Simulation summary

Calculations on GaSbSSe3 [P1] with r²SCAN+D3(BJ)-ATM yield a mean electronic relative permittivity of 6.356 and a long-wavelength refractive index (mean over directions) of 2.521.

With DFT-r2SCAN, we obtain for CaMg30ZnO32 [P4/mmm, tetragonal] an energy above hull of 19 meV/atom, a cohesive energy of 5.20 eV/atom and a density of 3.69 g/cm³.

With r²SCAN with HSE06 band edges, we obtain for a vacant Be site in BeSnAsP [I212121, orthorhombic] (defect formation energy minimized over growth conditions) a formation energy with Fermi level at valence band top (charge +2) of 1.48 eV, a formation energy with Fermi level at valence band top (charge +1) of 1.71 eV, a formation energy with Fermi level at valence band top (charge 0) of 2.18 eV and a formation energy with Fermi level at valence band top (charge -2) of 3.30 eV.

Calculations on AgZn2AlTe4 [I-4, tetragonal] with DFT-r2SCAN yield a density of 5.44 g/cm³ and a cohesive energy of 2.80 eV/atom.

With DFT-r2SCAN, we obtain for YbPd2Al3 [P6/mmm, hexagonal] a volume of 17.6 Å³ per atom. Experiment gives it a volume of 17.47 Å³/atom (300 K, diffraction).

With r²SCAN shifted to the HSE06 gap, we obtain for NaAgPdCl6 [P42nm, tetragonal] a calculated onset above band gap of 0.03 eV, an onset of direct absorption at 10 per μm of 1.37 eV, a direct absorption at 589 nm of 32 per μm and an efficiency of an ideal solar cell 0.5 μm thick by direct absorption of 32.6 %.

With DFT-r2SCAN, we obtain for CdHgSTe [Cm] (+1.2% shear strain between [010] and [001]) a lowest optical phonon at the zone centre (negative if imaginary) of 18.78 cm⁻¹.

With r²SCAN+rVV10, we obtain for C12H18MoN6O3 [R-3, rhombohedral] a nearest neighbours (C–H) of 1.07 Å, a nearest neighbours (C–N) of 1.33 Å and a nearest neighbours (Mo–O) of 1.74 Å.